{"compound": "RbRu(HF2)F4", "space_group": "P1", "method": "hybrid DFT (HSE06)", "theoretical band gap [eV]": 2.72}
{"compound": "ordered In0.5Ga0.5Se", "space_group": "Pmn2_1", "method": "mBEEF", "theoretical band gap [eV]": 1.03}
{"compound": "Hf3Ge3N8", "space_group": "R-3m", "system": "-1.5% biaxial strain in the (11-20) plane", "method": "PBE0", "theoretical band gap [eV]": 3.17}
{"compound": "zirconium tantalum tin sulfide (ZrTaSnS6)", "space_group": "P3m1", "system": "P = 3 GPa", "method": "HISS", "theoretical band gap [eV]": 0.00}
{"compound": "In2Al", "space_group": "I4/mcm", "method": "HSEsol", "theoretical band gap [eV]": 0.00}
{"compound": "GeHgS2", "space_group": "P3m1", "method": "SCAN", "theoretical band gap [eV]": 0.00}
{"compound": "lanthanum cobalt indium silicide (La3CoIn3Si2)", "space_group": "P-62m", "method": "DFT (r2SCAN)", "theoretical band gap [eV]": 0.00}
{"compound": "Ba3Sc2Cu2O5S2", "space_group": "I4/mmm", "system": "biaxially strained by +1% in the (110) plane", "method": "hybrid DFT (HSE06)", "theoretical band gap [eV]": 2.99, "measured": "unstrained Ba3Sc2Cu2O5S2 (I4/mmm): band gap = 3.24 eV (powder, diffuse reflectance)"}